Simulation summary

We ran AM05 on 3R-copper indium oxide (+0.75% uniaxial strain along [11-20]) and found that its volume is 13.8 Å³ per atom. When unstrained CuInO2 (R-3m) is measured, the volume is 13.60 Å³/atom (diffraction).

When CaCuGe₂ in Cmcm is calculated with r²SCAN, the states at the Fermi level per eV per atom of its element (Ca 3d) is 0.23, the states at the Fermi level per eV per atom of its element (Cu 3d) is 0.11, the states at the Fermi level per eV per atom of its element (Ge 4s) is 0.042 and the states at the Fermi level per eV per atom of its element (Ge 4p) is 0.29.